Calculated properties

crystal, space group, case, method, calculated lowest direct band-gap energy E_dir [eV], experiment
příbramite (CuSbSe2), Pnma, +2.4% biaxial strain in the (010) plane, PBEsol0, 1.850, -
Ga2AlP2As, #8, -, DFT-PBEsol, 1.574, -
rock-salt calcium telluride, -, +1% isotropic strain within the (001) plane, GW (G₀W₀@PBE), 3.977, -
Ba2YPaO6, Fm-3m, at 2.5 GPa, DFT-HSE06, 5.665, -
SiGe, #6, -, DFT-PBE, 0.471, -
Ba2SrSO6, #225, -, GW (G₀W₀@PBE), 5.712, -
Pt3TeSSe4, -, "sheet, ε = +1.6% along the shortest lattice translation, zero transverse strain", DFT-PBEsol, 1.230, -
yttrium lutetium oxide YLuO3, #156, "+3.6% biaxial strain parallel to (0001), zero out-of-plane strain", DFT-PBE, 3.852, -
ZnTe, F-43m, -, GW (G₀W₀@PBE), 1.905, band gap 2.26 eV (298 K)
CuAu-I AlGaAs2, -, -, PBE+D3(BJ), 1.032, -
cadmium mercury telluride CdHg2Te3, -, "(010) film, approximately 14 Å thick, {110} in cubic notation, with selenium replacing the outermost tellurium", DFT-r2SCAN, 0.653, -
B1 lithium chloride, -, -, HSE06@PBE, 7.872, band gap 9.4 eV (NaCl structure)
gold aluminum selenide AuAlSe2, #31, under uniaxial strain of +2.4% in the [100] direction, PBE0@PBE, 1.778, -
CdAl2O4, R3m, -, DFT-PBE, 2.642, -
hexagonal diamond Si, P63/mmc, -, B3LYP, 2.325, "Si (Fd-3m): smallest direct gap 3.38 eV (298 K, approximate, transition at zone centre, electromodulation reflectance)"
CaGeN2, R-3m, -, HSE06@PBE, 2.770, -
wurtzite zinc selenide, -, external pressure of 2 GPa, DFT-PBEsol, 1.390, "ZnSe (wurtzite, P63mc) at ambient pressure: band gap 2.8 eV"
potassium lithium tantalum oxide KLiTa2O6, #5, +1% isotropic strain within the (010) plane, PBE0@PBE, 6.981, -
tungsten molybdenum sulfide WMoS4, -, "sheet, biaxially strained in plane by -0.5%", HSE06@PBE, 2.320, -
gallium scandium indium nitride GaScIn2N4, #119, -, LAK, 1.435, -
indium gallium sulfide InGaS3, #161, -, PBEsol+D3(BJ), 0.371, InGaS3 (P61): band gap 2.73 eV (imaging spectroscopic ellipsometry)
cubic mercuric fluoride, -, in the CdF2 lattice, MS2, 1.210, -
CaF2, Fm-3m, +1.5% uniaxial strain along [001], HSE06@PBE, 9.690, unstrained CaF2 (Fm-3m): smallest direct gap 12.1 eV (far-UV reflectance)
HAlO2, #31, "+3% biaxial strain parallel to (001), zero out-of-plane strain", DFT-HSE06, 7.185, -
In2ScN3, P-3m1, on the lattice of In2AlN3, DFT-HSE06, 2.828, -
AlBN2, #156, +2.4% isotropic strain within the (10-10) plane, GW (G₀W₀@PBE), 5.927, -
ZB gallium arsenide, -, -, PBE0, 2.062, band gap 1.4 eV (300 K)
magnesium cadmium zinc oxide MgCdZn2O4, #6, "uniaxial ε_[010] = +3.6%, ε⊥ = 0", HSE06@PBE, 2.271, -
lithium copper antimonide Li2CuSb, #216, under uniaxial strain of -2% in the [111] direction, mBJ, 1.709, -
cooperite (platinum(II) sulfide), -, external pressure of 6 GPa, GW (G₀W₀@PBE), 1.104, "PtS (tetragonal, B17, P42/mmc) at ambient pressure: optical gap 0.8 eV (polycrystal)"
spinel zinc thioaluminate, -, -, DFT-PBEsol, 2.401, -
Zn2SSe, P3m1, "+1% uniaxial strain along [0001], other dimensions held", DFT (LDA), 1.185, -